DFT results

* LiPF [No. 164]: r²SCAN+rVV10 E<sub>hull</sub> 93 meV/atom, cohesive energy of the solid 4.06 eV per atom, crystal density 2.28 g cm⁻³
* Y<sub>4</sub>S [No. 166]: PBEsol lowest optical phonon frequency at Γ (imaginary shown as negative) 47.09 cm-1
* Hf3PtS6Se2 [C2/m]: PBE0 calculated band-gap energy 2.0 eV
* Bi4GeTe7 [P-3m1]: r²SCAN0 heat of formation -0.2 eV per atom [lab value: formation enthalpy = -231.7 kJ/mol (powder, 298 K, EMF of concentration cells)]
* Ca(SCN)<sub>2</sub> [No. 15], Cl<sub>S</sub> center, μ<sub>i</sub> fixed by the host's decomposition phases: r²SCAN with HSE06 band edges defect formation energy of the +1 charge state for E<sub>F</sub> at the valence band edge 1.14 eV, defect formation energy of the -1 charge state for E<sub>F</sub> at the valence band edge 4.12 eV
* Cu<sub>8</sub>GaGe<sub>2</sub> [No. 71]: r²SCAN intensity reflection coefficient at 450 nm 46 %, intensity reflection coefficient at 550 nm 50 %, intensity reflection coefficient at 633 nm 70 %, intensity reflection coefficient at 650 nm 73 %
* La<sub>2</sub>Ni<sub>4</sub>ZnSn<sub>3</sub> [No. 115]: r²SCAN ρλ along the worst axis 25.0 ×10⁻¹⁶ Ω m²
* defect chalcopyrite HgGa2S4 [I-4], holes: r²SCAN with spin–orbit coupling thermoelectric power at 900 K and a carrier density of 1e+18 cm⁻³ 816 uV/K, thermoelectric power at 900 K and a carrier density of 1e+19 cm⁻³ 617 uV/K, thermoelectric power at 900 K and a carrier density of 1e+20 cm⁻³ 419 uV/K, thermoelectric power at 900 K and a carrier density of 1e+21 cm⁻³ 223 uV/K
* Hf2Pd2Au [Cmcm]: r²SCAN net magnetization 0.0 μ_B/atom
* La2Au2Sn [P4/mbm]: r²SCAN Bader volume averaged over La sites 22.4 Å^3, Bader volume averaged over Au sites 28.0 Å^3, Bader volume averaged over Sn sites 32.9 Å^3
* RbY<sub>2</sub>TlSe<sub>4</sub> [No. 187], biaxially strained by -1% in the (11-20) plane: PBEsol mean atomic volume 28 Å^3/atom
* K<sub>2</sub>NiVS<sub>4</sub> [No. 70], temp. 300 K: r²SCAN+rVV10 third-order force as a percentage of the second-order force for classical thermal displacements 20, 4ph percentage of the scattering rate of heat-carrying modes 15, coherence contribution to lattice thermal conductivity in percent 20
* Ca<sub>4</sub>BiSbI<sub>2</sub> [No. 10]: r²SCAN shifted to the HSE06 gap with spin–orbit coupling refractive index in the long-wavelength limit 2.57, ion-clamped dielectric constant 6.62, n(589 nm) 3.08, zero-frequency electronic birefringence Δn(0) 0.061, birefringence at a wavelength of 589 nm 0.263, lowest photon energy with direct absorption coefficient α<sub>dir</sub> ≥ 1 μm⁻¹ 1.76 eV
* V<sub>2</sub>Se<sub>9</sub> [No. 15]: r²SCAN+rVV10 V RMS displacement per axis at 298 K 0.114 Å, Se RMS displacement per axis at 298 K 0.138 Å
* Zr5In3 [Fmmm]: HSE06 (remark: doubtful: it includes the strain energy of another functional's geometry) heat of formation -0.3 eV per atom
* Sr<sub>2</sub>BiBr [No. 166]: r²SCAN+rVV10 shifted to the HSE06 gap ordinary refractive index at 589 nm 3.02, refractive index n in the crystallographic c direction at λ = 589 nm 3.34
* InGeSe<sub>3</sub> [No. 162], temp. 600 K: r²SCAN+rVV10 phonon frequency below which 50% of the heat is carried for a grain size of 100 nm 41 cm-1, phonon frequency below which 90% of the heat is carried for a grain size of 100 nm 82 cm-1
* LaTiOsO6 [P312]: r²SCAN antiferromagnetic ordering temperature 23 K, magnetic ordering temperature in the mean-field approximation 28 K, θ<sub>CW</sub> -28 K, width of the magnon spectrum 4.9 meV, maximum spin-wave velocity 3.8 km s⁻¹, slowest spin-wave velocity v<sub>sw</sub> 2.4 km s⁻¹
* Sr<sub>2</sub>SnSe<sub>4</sub> [No. 40]: r²SCAN+rVV10 principal component of the electric field gradient at the tin site 3.53 ×10²¹ V/m², electric field gradient asymmetry η at the tin nucleus 0.38
* C<sub>10</sub>H<sub>12</sub>O<sub>4</sub> [No. 2]: r²SCAN+rVV10 m<sub>e</sub>* 1.70 m_0
* SrMgPtGa<sub>2</sub> [No. 44]: r²SCAN interband part of Im ε(ω) at a photon energy of 0.5 eV 59, interband part of Im ε(ω) at a photon energy of 0.75 eV 32, interband part of Im ε(ω) at a photon energy of 1 eV 28, interband part of Im ε(ω) at a photon energy of 1.25 eV 27, interband part of Im ε(ω) at a photon energy of 1.5 eV 24, interband part of Im ε(ω) at a photon energy of 2 eV 19
* cubic double perovskite Ba<sub>2</sub>YNbO<sub>6</sub>: r²SCAN principal component of the electric field gradient at the barium site 0.00 ×10²¹ V/m², principal component of the electric field gradient at the yttrium site 0.00 ×10²¹ V/m², principal component of the electric field gradient at the niobium site 0.00 ×10²¹ V/m², principal component of the electric field gradient at the oxygen site -1.18 ×10²¹ V/m², electric field gradient asymmetry η at the oxygen nucleus 0.00, O quadrupolar coupling constant C<sub>Q</sub> (absolute value) 0.732 MHz
* LaMg2Bi2 [P-3m1]: r²SCAN+rVV10 intensity reflection coefficient at 450 nm 41 %, intensity reflection coefficient at 550 nm 43 %, intensity reflection coefficient at 633 nm 40 %, intensity reflection coefficient at 650 nm 38 %
* potassium strontium osmium oxide (KSrOsO4) [I4mm, tetragonal]: r²SCAN shifted to the HSE06 gap calculated onset–gap separation (E<sub>onset</sub> − E<sub>gap</sub>) 0.54 eV, lowest photon energy with direct absorption coefficient α<sub>dir</sub> ≥ 10 μm⁻¹ 2.75 eV, α at 589 nm (direct transitions only) 0.00 per μm, ideal solar cell efficiency for a 0.5 μm thick absorber with direct absorption only 8.4 %